Calculated properties

* rhombohedral F$_{9}$In$_{3}$V$_{2}$ (R-3c): r2SCAN+U shifted to the HSE06 gap zero-frequency electronic refractive index 1.77, ε$_{inf}$ 3.13, refractive index n (λ = 589 nm) 1.81, Δn(λ → ∞) 0.013, birefringence Δn at 589 nm 0.011, Abbe number 25
* hexagonal AuSe$_{2}$V (P6$_{3}$/mmc): r2SCAN shifted to the HSE06 gap zero-frequency electronic refractive index 3.50, ε$_{inf}$ 12.2, refractive index n (λ = 589 nm) 2.95, Δn(λ → ∞) 0.229, birefringence Δn at 589 nm 1.158, E$_{onset}$ (direct absorption, α = 1/μm) 1.55 eV
* hexagonal chromium nitride (P6$_{3}$/mmc): r2SCAN shifted to the HSE06 gap zero-frequency electronic refractive index 3.59, ε$_{inf}$ 12.9, refractive index n (λ = 589 nm) 4.22, Δn(λ → ∞) 0.646, birefringence Δn at 589 nm 1.124, E$_{onset}$ (direct absorption, α = 1/μm) 2.52 eV [lab value: CrN (Fm-3m): refractive index = 2.466 (film, at 564 nm), electronic permittivity = 15 (film, 300 K, far-infrared ellipsometry)]
* orthorhombic Li$_{2}$MnO$_{6}$Po (Pnn2): r2SCAN shifted to the HSE06 gap zero-frequency electronic refractive index 2.33, ε$_{inf}$ 5.45, refractive index n (λ = 589 nm) 2.50, Δn(λ → ∞) 0.241, birefringence Δn at 589 nm 0.295, Abbe number 8.7
* LiZnF4 (P21/c): r2SCAN shifted to the HSE06 gap zero-frequency electronic refractive index 2.19, ε$_{inf}$ 4.80, refractive index n (λ = 589 nm) 2.57, Δn(λ → ∞) 0.262, birefringence Δn at 589 nm 0.663, E$_{onset}$ (direct absorption, α = 1/μm) 1.82 eV
* rhombohedral O$_{6}$RhSr$_{3}$Tb (R-3c): r2SCAN shifted to the HSE06 gap zero-frequency electronic refractive index 2.04, ε$_{inf}$ 4.14, refractive index n (λ = 589 nm) 2.08, Δn(λ → ∞) 0.114, birefringence Δn at 589 nm 0.127, Abbe number 30
* tetragonal H$_{2}$KNaO$_{2}$ (I4/mcm): r2SCAN shifted to the HSE06 gap zero-frequency electronic refractive index 1.51, ε$_{inf}$ 2.27, refractive index n (λ = 589 nm) 1.52, Δn(λ → ∞) 0.013, birefringence Δn at 589 nm 0.011, Abbe number 54
* triclinic GeMnO$_{5}$Pr (P-1): r2SCAN+U shifted to the HSE06 gap zero-frequency electronic refractive index 1.98, ε$_{inf}$ 3.93, refractive index n (λ = 589 nm) 2.03, Δn(λ → ∞) 0.175, birefringence Δn at 589 nm 0.211, Abbe number 25
* monoclinic Cl$_{6}$InPuRb$_{2}$ (P2$_{1}$/c): r2SCAN+rVV10 shifted to the HSE06 gap zero-frequency electronic refractive index 1.71, ε$_{inf}$ 2.93, refractive index n (λ = 589 nm) 1.74, Δn(λ → ∞) 0.008, birefringence Δn at 589 nm 0.009, Abbe number 31
* monoclinic CaCd$_{2}$O$_{4}$Rb$_{2}$ (C2/m): r2SCAN shifted to the HSE06 gap zero-frequency electronic refractive index 1.88, ε$_{inf}$ 3.52, refractive index n (λ = 589 nm) 1.96, Δn(λ → ∞) 0.203, birefringence Δn at 589 nm 0.237, E$_{onset}$ (direct absorption, α = 1/μm) 2.68 eV
* orthorhombic La$_{2}$O$_{2}$S$_{3}$Sn (Pnma): r2SCAN shifted to the HSE06 gap zero-frequency electronic refractive index 2.37, ε$_{inf}$ 5.62, refractive index n (λ = 589 nm) 2.49, Δn(λ → ∞) 0.159, birefringence Δn at 589 nm 0.208, Abbe number 14
* C13H9AgN4O3 (Cc, #9): r2SCAN+rVV10 shifted to the HSE06 gap zero-frequency electronic refractive index 1.94, ε$_{inf}$ 3.77, refractive index n (λ = 589 nm) 2.05, Δn(λ → ∞) 0.553, birefringence Δn at 589 nm 0.675, E$_{onset}$ (direct absorption, α = 1/μm) 2.74 eV
* rhombohedral Cd$_{3}$Na$_{4}$O$_{8}$Pu (R-3m): r2SCAN shifted to the HSE06 gap zero-frequency electronic refractive index 2.03, ε$_{inf}$ 4.13, refractive index n (λ = 589 nm) 2.16, Δn(λ → ∞) 0.130, birefringence Δn at 589 nm 0.196, E$_{onset}$ (direct absorption, α = 1/μm) 2.66 eV
* Mg2PbBi2 (P-3m1): r2SCAN+rVV10 shifted to the HSE06 gap zero-frequency electronic refractive index 5.13, ε$_{inf}$ 26.3, refractive index n (λ = 589 nm) 6.55, Δn(λ → ∞) 0.168, birefringence Δn at 589 nm 1.940, E$_{onset}$ (direct absorption, α = 1/μm) 0.92 eV
* monoclinic C$_{5}$H$_{7}$N$_{5}$O$_{2}$S (P2$_{1}$/c): r2SCAN+rVV10 shifted to the HSE06 gap zero-frequency electronic refractive index 1.70, ε$_{inf}$ 2.90, refractive index n (λ = 589 nm) 1.73, Δn(λ → ∞) 0.192, birefringence Δn at 589 nm 0.212, Abbe number 32
* orthorhombic F$_{6}$RbScSr (Imma): r2SCAN shifted to the HSE06 gap zero-frequency electronic refractive index 1.43, ε$_{inf}$ 2.05, refractive index n (λ = 589 nm) 1.44, Δn(λ → ∞) 0.032, birefringence Δn at 589 nm 0.034, Abbe number 89
* 18R-zinc sulphide: r2SCAN shifted to the HSE06 gap zero-frequency electronic refractive index 2.28, ε$_{inf}$ 5.21, refractive index n (λ = 589 nm) 2.37, Δn(λ → ∞) 0.006, birefringence Δn at 589 nm 0.007, Abbe number 20 [lab value: ZnS (phase not stated): electronic permittivity = 5.2; ZnS (wurtzite, P63mc): size of the birefringence = 0.004 (single crystal, at 1400 nm); ZnS (zincblende, F-43m): refractive index = 2.25 (at 10600 nm)]
* triclinic C$_{8}$H$_{9}$Cl$_{2}$NO$_{4}$ (P-1): r2SCAN+rVV10 shifted to the HSE06 gap zero-frequency electronic refractive index 1.84, ε$_{inf}$ 3.40, refractive index n (λ = 589 nm) 2.02, Δn(λ → ∞) 0.518, birefringence Δn at 589 nm 0.664, E$_{onset}$ (direct absorption, α = 1/μm) 2.31 eV
* monoclinic AsO$_{7}$PZn$_{2}$ (Cm): r2SCAN shifted to the HSE06 gap zero-frequency electronic refractive index 1.75, ε$_{inf}$ 3.05, refractive index n (λ = 589 nm) 1.77, Δn(λ → ∞) 0.032, birefringence Δn at 589 nm 0.034, Abbe number 56
* monoclinic I$_{6}$PdPu (C2/m): r2SCAN+rVV10 shifted to the HSE06 gap zero-frequency electronic refractive index 3.05, ε$_{inf}$ 9.33, refractive index n (λ = 589 nm) 2.50, Δn(λ → ∞) 0.944, birefringence Δn at 589 nm 1.871, E$_{onset}$ (direct absorption, α = 1/μm) 0.85 eV
* Zn2SiO4 (I-42m): r2SCAN shifted to the HSE06 gap zero-frequency electronic refractive index 1.69, ε$_{inf}$ 2.84, refractive index n (λ = 589 nm) 1.71, Δn(λ → ∞) 0.015, birefringence Δn at 589 nm 0.015, Abbe number 53 [lab value: Zn2SiO4 (willemite, R-3): refractive index = 1.691 (at 589 nm), size of the birefringence = 0.03 (at 589 nm)]
* triclinic F$_{6}$Hg$_{2}$Tc (P-1): r2SCAN shifted to the HSE06 gap zero-frequency electronic refractive index 1.86, ε$_{inf}$ 3.45, refractive index n (λ = 589 nm) 1.92, Δn(λ → ∞) 0.291, birefringence Δn at 589 nm 0.362, Abbe number 17
* monoclinic lanthanum magnesium pentaborate (P2$_{1}$/c): r2SCAN shifted to the HSE06 gap zero-frequency electronic refractive index 1.68, ε$_{inf}$ 2.83, refractive index n (λ = 589 nm) 1.69, Δn(λ → ∞) 0.028, birefringence Δn at 589 nm 0.029, Abbe number 91
* orthorhombic O$_{2}$Rb$_{2}$Sn (P2$_{1}$2$_{1}$2$_{1}$): r2SCAN shifted to the HSE06 gap zero-frequency electronic refractive index 1.90, ε$_{inf}$ 3.62, refractive index n (λ = 589 nm) 2.01, Δn(λ → ∞) 0.055, birefringence Δn at 589 nm 0.096, Abbe number 9.4
* C4H2N2O4 (P212121): r2SCAN+rVV10 shifted to the HSE06 gap zero-frequency electronic refractive index 1.77, ε$_{inf}$ 3.14, refractive index n (λ = 589 nm) 1.82, Δn(λ → ∞) 0.213, birefringence Δn at 589 nm 0.241, Abbe number 21
* tetragonal AlCuSe$_{4}$Zn$_{2}$ (I-42m): r2SCAN shifted to the HSE06 gap zero-frequency electronic refractive index 2.48, ε$_{inf}$ 6.15, refractive index n (λ = 589 nm) 2.66, Δn(λ → ∞) 0.005, birefringence Δn at 589 nm 0.012, E$_{onset}$ (direct absorption, α = 1/μm) 2.36 eV
* triclinic CrGe$_{2}$La$_{6}$S$_{14}$ (P1): r2SCAN shifted to the HSE06 gap zero-frequency electronic refractive index 2.46, ε$_{inf}$ 6.06, refractive index n (λ = 589 nm) 2.63, Δn(λ → ∞) 0.036, birefringence Δn at 589 nm 0.118, E$_{onset}$ (direct absorption, α = 1/μm) 1.97 eV
* monoclinic GaSe$_{2}$Te (Pm): r2SCAN+rVV10 shifted to the HSE06 gap zero-frequency electronic refractive index 3.16, ε$_{inf}$ 9.97, refractive index n (λ = 589 nm) 3.94, Δn(λ → ∞) 0.257, birefringence Δn at 589 nm 0.538, E$_{onset}$ (direct absorption, α = 1/μm) 1.56 eV
* RbAlP2O7 (P-1): r2SCAN shifted to the HSE06 gap zero-frequency electronic refractive index 1.58, ε$_{inf}$ 2.50, refractive index n (λ = 589 nm) 1.59, Δn(λ → ∞) 0.018, birefringence Δn at 589 nm 0.018, Abbe number 91
* BaSn2O3 (C2/c): r2SCAN shifted to the HSE06 gap zero-frequency electronic refractive index 2.30, ε$_{inf}$ 5.31, refractive index n (λ = 589 nm) 2.66, Δn(λ → ∞) 0.147, birefringence Δn at 589 nm 0.271, E$_{onset}$ (direct absorption, α = 1/μm) 2.20 eV
* cubic B$_{4}$H$_{16}$Zr (P-43m): r2SCAN+rVV10 shifted to the HSE06 gap zero-frequency electronic refractive index 1.70, ε$_{inf}$ 2.90, refractive index n (λ = 589 nm) 1.73, Abbe number 34, E$_{onset}$ (direct absorption, α = 1/μm) 6.64 eV, calculated excess of the optical onset over the energy gap 0.38 eV
* trigonal AlCs$_{2}$H$_{6}$Li (P-3m1): r2SCAN shifted to the HSE06 gap zero-frequency electronic refractive index 1.78, ε$_{inf}$ 3.15, refractive index n (λ = 589 nm) 1.82, Δn(λ → ∞) 0.004, birefringence Δn at 589 nm 0.004, Abbe number 25